Values from experiment

According to lab measurements, Fe2B4Mo (Immm, 14 atoms per cell, diffraction) has a volume of the conventional unit cell of 118.5 Å³.
In the laboratory, Co2ZrSn (Fm-3m, 16 atoms per cell) shows a volume of the conventional unit cell of 244.6 Å³.
In the laboratory, P4Ru (P-1, Z = 3, diffraction) shows a volume of the conventional unit cell of 231.6 Å³.
According to lab measurements, NaAlCdF6 (Pnma, Z = 4, diffraction) has a volume of the conventional unit cell of 450.8 Å³.
According to lab measurements, Ga2HgS4 (I-4, Z = 2) has a volume of the conventional unit cell of 310.9 Å³.
According to lab measurements, BaMnO3 (P63mc, Z = 2, powder X-ray diffraction) has a volume of the conventional unit cell of 135.5 Å³.
According to lab measurements, Ce2Pd2Pb (P4/mbm, 10 atoms per cell, diffraction) has a volume of the conventional unit cell of 242 Å³.
In the laboratory, Sr2I2O (Ibam, Z = 4, 173 K, diffraction) shows a volume of the conventional unit cell of 621.8 Å³.